hybrid DFT (HSE06) gives NbPrNaKO₅ (P4/nmm, No. 129) an electronic part of the relative permittivity (ε_el) of 3.20, a refractive index of 1.79, a birefringence δ of 0.049, a sub-bandgap reflectance of 0.080 and an electronic contribution to the polarizability of 13.9 Å³ per formula unit.
hybrid DFT (HSE06) gives hexagonal lanthanum oxysulphide (P-3m1, No. 164) an electronic part of the relative permittivity (ε_el) of 4.60, a refractive index of 2.14, a birefringence δ of 0.014, a sub-bandgap reflectance of 0.132 and an electronic contribution to the polarizability of 12.9 Å³ per formula unit. As measured, it has an electronic permittivity of 4.67 and a refractive index of 2.21.
hybrid DFT (HSE06) predicts that Cr₅Ba₅O₁₄ (C2/m, No. 12) has an electronic part of the relative permittivity (ε_el) of 4.33, a refractive index of 2.08, a birefringence δ of 0.146, a sub-bandgap reflectance of 0.123 and an electronic contribution to the polarizability of 42.8 Å³ per formula unit.
hybrid DFT (HSE06) gives Ga2(SeO4)3 (R-3) an electronic part of the relative permittivity (ε_el) of 2.87, a refractive index of 1.69, a birefringence δ of 0.011, a sub-bandgap reflectance of 0.066 and an electronic contribution to the polarizability of 21.2 Å³ per formula unit.
r2SCAN and r2SCAN+rVV10 gives CdHgTe₂ (Pmn2₁, No. 31) an electronic part of the relative permittivity (ε_el) of 10.1, an ε_ionic of 4.79, a refractive index of 3.18, a birefringence δ of 0.061, a sub-bandgap reflectance of 0.272 and an electronic contribution to the polarizability of 24.9 Å³ per formula unit.
hybrid DFT (HSE06) predicts that Rb₂PtI₆ (rubidium hexaiodoplatinate(IV)) (Fm-3m, No. 225) has an electronic part of the relative permittivity (ε_el) of 4.88, a refractive index of 2.21, a birefringence δ of 0.000, a sub-bandgap reflectance of 0.142 and an electronic contribution to the polarizability of 47.0 Å³ per formula unit.
hybrid DFT (HSE06) predicts that Ag₂SrBaS₂F₂ (P4mm, No. 99) has an electronic part of the relative permittivity (ε_el) of 4.52, a refractive index of 2.13, a birefringence δ of 0.220, a sub-bandgap reflectance of 0.130 and an electronic contribution to the polarizability of 20.6 Å³ per formula unit.
hybrid DFT (HSE06) predicts that CdP₂ (cadmium diphosphide) (I4₁22, No. 98) has an electronic part of the relative permittivity (ε_el) of 9.25, a refractive index of 3.04, a birefringence δ of 0.309, a sub-bandgap reflectance of 0.255 and an electronic contribution to the polarizability of 11.8 Å³ per formula unit. Experiment gives CdP2 (P43212) a refractive index of 3.422 (single crystal, at 632.8 nm, in the basal plane, 293 K). Experiment gives CdP2 (tetragonal) an electronic permittivity of 8.1 (single crystal, in the basal plane, 300 K, infrared reflectivity oscillator fit).
r2SCAN and r2SCAN+rVV10 gives GaInMgTe₄ (I-4, No. 82) an electronic part of the relative permittivity (ε_el) of 7.77, an ε_ionic of 2.64, a refractive index of 2.79, a birefringence δ of 0.031, a sub-bandgap reflectance of 0.223 and an electronic contribution to the polarizability of 38.6 Å³ per formula unit.
r2SCAN+rVV10 and HSE06 gives C12H12GdNaO12 (C2221) (remark: has imaginary modes) an electronic part of the relative permittivity (ε_el) of 2.53, a refractive index of 1.59, a birefringence δ of 0.182, a sub-bandgap reflectance of 0.052, an electronic contribution to the polarizability of 31.1 Å³ per formula unit and a highest longitudinal-optic (LO) polar mode frequency of 3723 1/cm.
r2SCAN and r2SCAN+rVV10 predicts that cinnabar (mercury(II) sulfide) (P3₂21, No. 154) has an electronic part of the relative permittivity (ε_el) of 7.65, an ε_ionic of 9.22, a refractive index of 2.77, a birefringence δ of 0.307, a sub-bandgap reflectance of 0.220 and an electronic contribution to the polarizability of 7.84 Å³ per formula unit. As measured, it has an electronic permittivity of 7.9 (α, along c), a refractive index of 2.9 (vermilion, pigment, visible light) and a size of the birefringence of 0.35 (cinnabar, at 589 nm, uniaxial positive).
r2SCAN and r2SCAN+rVV10 gives ZrOSCl6 (P21/c) (remark: has imaginary modes) an electronic part of the relative permittivity (ε_el) of 2.95, a refractive index of 1.72, a birefringence δ of 0.095, a sub-bandgap reflectance of 0.070, an electronic contribution to the polarizability of 23.5 Å³ per formula unit and a highest longitudinal-optic (LO) polar mode frequency of 1157 1/cm.
r2SCAN and HSE06 gives LiPdGaF6 (P-31c) an electronic part of the relative permittivity (ε_el) of 2.46, an ε_ionic of 3.59, a refractive index of 1.57, a birefringence δ of 0.009, a sub-bandgap reflectance of 0.049 and an electronic contribution to the polarizability of 8.00 Å³ per formula unit.
r2SCAN+U and HSE06 predicts that NiMgAg₂F₆ (Fm-3m, No. 225) (remark: has imaginary modes) has an electronic part of the relative permittivity (ε_el) of 2.57, a refractive index of 1.60, a birefringence δ of 0.000, a sub-bandgap reflectance of 0.054, an electronic contribution to the polarizability of 9.97 Å³ per formula unit and a highest longitudinal-optic (LO) polar mode frequency of 592 1/cm.
r2SCAN and r2SCAN+rVV10 gives In₂Ag₂SeS₃ (C2, No. 5) an electronic part of the relative permittivity (ε_el) of 7.02, an ε_ionic of 3.03, a refractive index of 2.65, a birefringence δ of 0.050, a sub-bandgap reflectance of 0.204 and an electronic contribution to the polarizability of 31.9 Å³ per formula unit.
r2SCAN+rVV10 shifted to the HSE06 gap predicts that AuTl₅Cl₄ (I4/m, No. 87) has an electronic part of the relative permittivity (ε_el) of 9.58, a static electronic birefringence of 1.165, a birefringence Δn at 589 nm of 2.373, a direct-transition absorption onset at α = 1 × 10⁴ cm⁻¹ of 0.97 eV, a computed excess of the optical onset over the energy gap of 0.08 eV and a direct-transition absorption onset at α = 10 × 10⁴ cm⁻¹ of 1.03 eV.
r2SCAN and r2SCAN+rVV10 gives AlIn₇P₈ (F-43m, No. 216) an electronic part of the relative permittivity (ε_el) of 9.20, an ε_ionic of 2.80, a refractive index of 3.03, a birefringence δ of 0.000, a sub-bandgap reflectance of 0.254 and an electronic contribution to the polarizability of 69.3 Å³ per formula unit.
DFT (r2SCAN) gives scheelite-type samarium orthoarsenate an electronic part of the relative permittivity (ε_el) of 3.71, an ε_ionic of 8.43, a refractive index of 1.93, a birefringence δ of 0.032, a sub-bandgap reflectance of 0.100 and an electronic contribution to the polarizability of 8.35 Å³ per formula unit.
r2SCAN+U+rVV10 and HSE06 gives Sn₂CrF₆ (P-1, No. 2) an electronic part of the relative permittivity (ε_el) of 3.13, an ε_ionic of 6.72, a refractive index of 1.77, a birefringence δ of 0.127, a sub-bandgap reflectance of 0.077 and an electronic contribution to the polarizability of 13.8 Å³ per formula unit.
hybrid DFT (HSE06) gives KPO₂F₂ (potassium difluorophosphate) (Pnma, No. 62) an electronic part of the relative permittivity (ε_el) of 1.98, a refractive index of 1.41, a birefringence δ of 0.035, a sub-bandgap reflectance of 0.029 and an electronic contribution to the polarizability of 5.45 Å³ per formula unit.
hybrid DFT (HSE06) gives tokyoite (Ba₂MnV₂O₉H) an electronic part of the relative permittivity (ε_el) of 3.72, a refractive index of 1.93, a birefringence δ of 0.089, a sub-bandgap reflectance of 0.100 and an electronic contribution to the polarizability of 23.3 Å³ per formula unit.
hybrid DFT (HSE06) gives CrYSeO₆ (P-31c, No. 163) an electronic part of the relative permittivity (ε_el) of 3.93, a refractive index of 1.98, a birefringence δ of 0.168, a sub-bandgap reflectance of 0.109 and an electronic contribution to the polarizability of 12.2 Å³ per formula unit.
hybrid DFT (HSE06) gives NiTe6O13 (R-3) an electronic part of the relative permittivity (ε_el) of 4.71, a refractive index of 2.17, a birefringence δ of 0.116, a sub-bandgap reflectance of 0.136 and an electronic contribution to the polarizability of 37.6 Å³ per formula unit.
DFT (r2SCAN) predicts that CuHoS₂ (Pnma, No. 62) has an electronic part of the relative permittivity (ε_el) of 7.16, an ε_ionic of 7.42, a refractive index of 2.68, a birefringence δ of 0.176, a sub-bandgap reflectance of 0.208 and an electronic contribution to the polarizability of 13.1 Å³ per formula unit.